Computed values

CsRbOsO4 in I-4 (I-4 chemical order, 78% hetero-pairs) was studied in r²SCAN, where its energy of formation equals -1.46 eV/atom.
Mg2CdZn5O8 in Pm was studied in SevenNet-l3i5 (machine-learned potential), where its energy of formation equals -1.66 eV/atom.
Within r²SCAN+U, Ca2AgPuO6 in C2/m is found to have an energy of formation of -2.44 eV/atom.
MoTlBr6 in Fm-3m was studied in GGA-PBEsol, where its energy of formation equals -0.62 eV/atom.
Tm2O3 in R-3c was studied in HSE, where its energy of formation equals -3.75 eV/atom. As measured, Tm2O3 (body-centred cubic) has a formation enthalpy of -451.4 kcal/mol (298.15 K).
Ba3BiAs4 in Immm was studied in r²SCAN+rVV10, where its energy of formation equals -1.02 eV/atom.
LiC5 in Cmmm was studied in r²SCAN, where its energy of formation equals 0.00 eV/atom.
Within r²SCAN+rVV10, K7O2BrCl2 in I4/mmm is found to have an energy of formation of -1.68 eV/atom.
Within DFT-LDA, Pb4SSe3 in R3m is found to have an energy of formation of -0.30 eV/atom.
Within DFT-LDA, AlTaO4 in F-43m is found to have an energy of formation of -3.09 eV/atom.
Na2CrReO6 in P21/c was studied in r²SCAN+U, where its energy of formation equals -2.10 eV/atom.
Within HSE06+D3, YGa2 in P6/mmm is found to have an energy of formation of -0.82 eV/atom. Experiment gives it a formation enthalpy of -204.3 kJ/mol (powder, high-temperature direct synthesis calorimetry).
Within MACE-MPA-0 (machine-learned potential), Ni5Ge in C2/m is found to have an energy of formation of -0.16 eV/atom.
Ag6CuF8 in C2/m was studied in r²SCAN, where its energy of formation equals -1.25 eV/atom.
Pb2MoTe2F26 in P-1 was studied in r²SCAN+rVV10, where its energy of formation equals -2.26 eV/atom.
Na2Li2PbO4 in C2/m was studied in r²SCAN, where its energy of formation equals -1.63 eV/atom.